| Formula | Space group | Functional | Enthalpy of formation [eV per atom] | expt. |
|---|---|---|---|---|
| Ni3TeO6 | R3 | vdW-DF2 | -1.0 | formation enthalpy = -1265 kJ/mol (powder, 298 K, transpiration vapour pressure) |